Calculated properties

Within HSE, Ge4 Mo3 Si2 (C222) is found to have a theoretical band gap of 0.3 eV. Mo1 O8 V2 (Cmm2) (under uniaxial strain of -0.75% in the [010] direction) was studied in HSE, where its theoretical band gap equals 2.3 eV. Ca2Ag2Bi2Se3S3 (Pm) was studied in HSE, where its theoretical band gap equals 1.9 eV. Ga2 Ge1 Te4 (I-42m) was studied in HSE, where its theoretical band gap equals 0.2 eV. I2 Os1 Th2 (R-3m) was studied in HSE, where its theoretical band gap equals 0.0 eV. Heusler FeCo2Ga (under uniaxial strain of +0.75% in the [111] direction) was studied in PBEsol+DMFT, where its theoretical band gap equals 0.0 eV. As measured, unstrained FeCo2Ga (Fm-3m) has a band gap of 0 eV (metallic, no gap). B1 S4 Sb1 Sn1 (P2_1) was studied in HSE, where its theoretical band gap equals 2.2 eV. In2 Ir1 O6 (Pnnm) was studied in HSE, where its theoretical band gap equals 1.7 eV. RhPdCu (P4/nmm) was studied in HSE, where its theoretical band gap equals 0.0 eV. Within PBEsol+DMFT, vacancy-ordered double perovskite Cs2RuBr6 is found to have a theoretical band gap of 0.5 eV. Within HSE12s, As1 Ga1 In3 N3 (P3m1) is found to have a theoretical band gap of 0.0 eV. ordered Ga0.5Al0.5BP2 (P3m1) was studied in HSE, where its theoretical band gap equals 1.0 eV.